Calculated properties

compound, symmetry, method, remark, result, measured
PdBiSb, P2_13, DFT-r2SCAN, -, E above hull 25 meV/atom; cohesive energy (E_coh) 3.24 eV per atom; DOS at EF 0.35 per eV per atom; band value of the electronic specific heat coefficient 2.46 mJ/(mol K²); mass density 9.86 g/cm^3; formation energy with SOC -0.236 eV per atom, -
ScHfZnAl, F-43m, DFT-r2SCAN, -, E above hull 107 meV/atom; cohesive energy (E_coh) 4.20 eV per atom; DOS at EF 0.45 per eV per atom; band value of the electronic specific heat coefficient 4.24 mJ/(mol K²); mass density 7.13 g/cm^3; formation energy with SOC -0.332 eV per atom, -
Rb3Ce2MnS6, C2/m, r²SCAN+rVV10, -, E above hull 42 meV/atom; cohesive energy (E_coh) 4.54 eV per atom; DOS at EF 0.93 per eV per atom; band value of the electronic specific heat coefficient 26.3 mJ/(mol K²); mass density 4.00 g/cm^3, -
LaC8, P6/mmm, DFT-r2SCAN, -, E above hull 47 meV/atom; cohesive energy (E_coh) 7.28 eV per atom; DOS at EF 0.16 per eV per atom; band value of the electronic specific heat coefficient 3.51 mJ/(mol K²); mass density 3.84 g/cm^3, -
LaRhAgGa2, P4/nmm, DFT-r2SCAN, -, E above hull 49 meV/atom; cohesive energy (E_coh) 4.23 eV per atom; DOS at EF 0.51 per eV per atom; band value of the electronic specific heat coefficient 6.00 mJ/(mol K²); mass density 8.11 g/cm^3, -
Sc3AuC, Imma, DFT-r2SCAN, -, E above hull 0.0 meV/atom; cohesive energy (E_coh) 5.38 eV per atom; DOS at EF 0.78 per eV per atom; band value of the electronic specific heat coefficient 9.20 mJ/(mol K²); mass density 6.39 g/cm^3; formation energy with SOC -0.785 eV per atom, -
HfPt9In2, P4/mmm, DFT-r2SCAN, -, E above hull 0.0 meV/atom; cohesive energy (E_coh) 5.89 eV per atom; DOS at EF 0.58 per eV per atom; band value of the electronic specific heat coefficient 16.4 mJ/(mol K²); mass density 18.56 g/cm^3; formation energy with SOC -0.671 eV per atom, -
Sc6Ru5Zn, Immm, DFT-r2SCAN, -, E above hull 0.0 meV/atom; cohesive energy (E_coh) 5.35 eV per atom; DOS at EF 0.49 per eV per atom; band value of the electronic specific heat coefficient 13.8 mJ/(mol K²); mass density 7.03 g/cm^3, -
K2CuU3S8, R3m, r²SCAN+rVV10, -, E above hull 115 meV/atom; cohesive energy (E_coh) 4.96 eV per atom; DOS at EF 0.13 per eV per atom; band value of the electronic specific heat coefficient 4.3 mJ/(mol K²); mass density 4.43 g/cm^3; formation energy with SOC -1.496 eV per atom, -
CeAmIn6, P4/mmm, DFT-r2SCAN, -, E above hull 0.0 meV/atom; cohesive energy (E_coh) 3.09 eV per atom; DOS at EF 0.51 per eV per atom; band value of the electronic specific heat coefficient 9.68 mJ/(mol K²); mass density 8.66 g/cm^3, -
VMnNiIr, Pmmm, DFT-r2SCAN, -, E above hull 56 meV/atom; cohesive energy (E_coh) 5.31 eV per atom; DOS at EF 0.74 per eV per atom; band value of the electronic specific heat coefficient 7.00 mJ/(mol K²); mass density 11.6 g/cm^3; formation energy with SOC -0.391 eV per atom, -
Y3NiIr, C2/m, DFT-r2SCAN, -, E above hull 32 meV/atom; cohesive energy (E_coh) 5.40 eV per atom; DOS at EF 0.81 per eV per atom; band value of the electronic specific heat coefficient 9.50 mJ/(mol K²); mass density 7.44 g/cm^3; formation energy with SOC -0.569 eV per atom, -
Ge2Sb2Te5, Cm, r²SCAN+rVV10, -, E above hull 58 meV/atom; cohesive energy (E_coh) 2.96 eV per atom; DOS at EF 0.03 per eV per atom; band value of the electronic specific heat coefficient 0.63 mJ/(mol K²); mass density 6.14 g/cm^3; formation energy with SOC -0.040 eV per atom, "Ge2Sb2Te5 (layered tetradymite-like, P-3m1): formation enthalpy = -96.16 kJ/mol, or -0.1107 eV/atom (298 K, silver-saturated, extrapolated from 455-505 K, EMF of galvanic cells); Ge2Sb2Te5 (phase not stated): density = 6.15 g/cm³ (approximate)"
Pt2CuAu, R-3m, DFT-r2SCAN, -, E above hull 33 meV/atom; cohesive energy (E_coh) 4.75 eV per atom; DOS at EF 0.43 per eV per atom; band value of the electronic specific heat coefficient 4.08 mJ/(mol K²); mass density 18 g/cm^3; formation energy with SOC -0.079 eV per atom, -
Sr2LaMg2In2, R-3m, DFT-r2SCAN, -, E above hull 49 meV/atom; cohesive energy (E_coh) 2.64 eV per atom; DOS at EF 0.40 per eV per atom; band value of the electronic specific heat coefficient 6.58 mJ/(mol K²); mass density 3.98 g/cm^3, -
W3CrB4, Imm2, DFT-r2SCAN, -, E above hull 0.0 meV/atom; cohesive energy (E_coh) 6.92 eV per atom; DOS at EF 0.29 per eV per atom; band value of the electronic specific heat coefficient 5.52 mJ/(mol K²); mass density 13.47 g/cm^3; formation energy with SOC -0.382 eV per atom, -
CoPtCrO6, C2/c, r²SCAN+U, -, E above hull 148 meV/atom; DOS at EF 0.21 per eV per atom; band value of the electronic specific heat coefficient 4.41 mJ/(mol K²); mass density 7.33 g/cm^3; formation energy with SOC -1.163 eV per atom, -
Hf2Ni3CuIn2, P3m1, DFT-r2SCAN, -, E above hull 33 meV/atom; cohesive energy (E_coh) 4.79 eV per atom; DOS at EF 0.42 per eV per atom; band value of the electronic specific heat coefficient 7.92 mJ/(mol K²); mass density 10.82 g/cm^3; formation energy with SOC -0.368 eV per atom, -
HoAuAl, Pnma, DFT-r2SCAN, 4f levels left out, E above hull 0.0 meV/atom; DOS at EF 0.49 per eV per atom; band value of the electronic specific heat coefficient 3.45 mJ/(mol K²); mass density 10.57 g/cm^3; formation energy with SOC -0.895 eV per atom, -
Ba6As2PS, P2_1/c, r²SCAN+rVV10, -, E above hull 90 meV/atom; cohesive energy (E_coh) 4.03 eV per atom; DOS at EF 0.33 per eV per atom; band value of the electronic specific heat coefficient 7.7 mJ/(mol K²); mass density 4.48 g/cm^3, -
Ba6NiRh, R-3, DFT-r2SCAN, -, E above hull 69 meV/atom; cohesive energy (E_coh) 2.86 eV per atom; DOS at EF 0.54 per eV per atom; band value of the electronic specific heat coefficient 10.16 mJ/(mol K²); mass density 4.31 g/cm^3, -
Nb3Se5, P1, DFT-r2SCAN, -, E above hull 20 meV/atom; cohesive energy (E_coh) 5.01 eV per atom; DOS at EF 0.07 per eV per atom; band value of the electronic specific heat coefficient 1.28 mJ/(mol K²); mass density 6.67 g/cm^3, -
Y4TeSe3, P6_3/mmc, r²SCAN+rVV10, -, E above hull 5 meV/atom; cohesive energy (E_coh) 5.44 eV per atom; DOS at EF 0.37 per eV per atom; band value of the electronic specific heat coefficient 6.96 mJ/(mol K²); mass density 6.00 g/cm^3; formation energy with SOC -1.937 eV per atom, -
rhombohedral graphite (C), R-3m, r²SCAN+rVV10, -, E above hull 0.0 meV/atom; cohesive energy (E_coh) 7.71 eV per atom; DOS at EF 0.002 per eV per atom; band value of the electronic specific heat coefficient 0.005 mJ/(mol K²); mass density 2.28 g/cm^3, "C (graphite, P63/mmc): Sommerfeld coefficient = 0.014 mJ/(mol K²); C (phase not stated): cohesive energy = 7.4 eV per atom (0 K), density = 3.5 g/cm³ (293 K, higher of two allotrope values)"
Ni5Se8, F-43m, DFT-r2SCAN, -, E above hull 13 meV/atom; cohesive energy (E_coh) 3.68 eV per atom; DOS at EF 0.53 per eV per atom; band value of the electronic specific heat coefficient 16.1 mJ/(mol K²); mass density 6.35 g/cm^3, -
Hf4FeP, P4/mcc, DFT-r2SCAN, -, E above hull 120 meV/atom; cohesive energy (E_coh) 6.10 eV per atom; DOS at EF 0.69 per eV per atom; band value of the electronic specific heat coefficient 9.72 mJ/(mol K²); mass density 12.28 g/cm^3; formation energy with SOC -0.521 eV per atom, -
CaMg2Ir, Pnma, DFT-r2SCAN, -, E above hull 0.0 meV/atom; cohesive energy (E_coh) 3.55 eV per atom; DOS at EF 0.41 per eV per atom; band value of the electronic specific heat coefficient 3.84 mJ/(mol K²); mass density 5.41 g/cm^3; formation energy with SOC -0.374 eV per atom, -
Y3Ru2Zn3, Cmcm, DFT-r2SCAN, -, E above hull 48 meV/atom; cohesive energy (E_coh) 4.02 eV per atom; DOS at EF 0.57 per eV per atom; band value of the electronic specific heat coefficient 10.72 mJ/(mol K²); mass density 6.89 g/cm^3, -
SrNiIrSi2, I-4m2, DFT-r2SCAN, -, E above hull 42 meV/atom; cohesive energy (E_coh) 5.31 eV per atom; DOS at EF 0.48 per eV per atom; band value of the electronic specific heat coefficient 5.65 mJ/(mol K²); mass density 7.56 g/cm^3; formation energy with SOC -0.724 eV per atom, -
Nb2Ni3Zn, Fmmm, DFT-r2SCAN, -, E above hull 64 meV/atom; cohesive energy (E_coh) 4.90 eV per atom; DOS at EF 0.66 per eV per atom; band value of the electronic specific heat coefficient 9.36 mJ/(mol K²); mass density 8.95 g/cm^3, -
IrSn4, P3_121, DFT-r2SCAN, -, E above hull 13 meV/atom; cohesive energy (E_coh) 4.20 eV per atom; DOS at EF 0.25 per eV per atom; band value of the electronic specific heat coefficient 2.95 mJ/(mol K²); mass density 9.49 g/cm^3; formation energy with SOC -0.154 eV per atom, "IrSn4 (I41/acd): Sommerfeld coefficient = 5.5 mJ/(mol K²) (below 2.5 K, by specific heat, on a single crystal)"
CeRuSi2, P2_1/m, DFT-r2SCAN, -, E above hull 0.0 meV/atom; cohesive energy (E_coh) 5.78 eV per atom; DOS at EF 0.58 per eV per atom; band value of the electronic specific heat coefficient 5.48 mJ/(mol K²); mass density 6.69 g/cm^3, -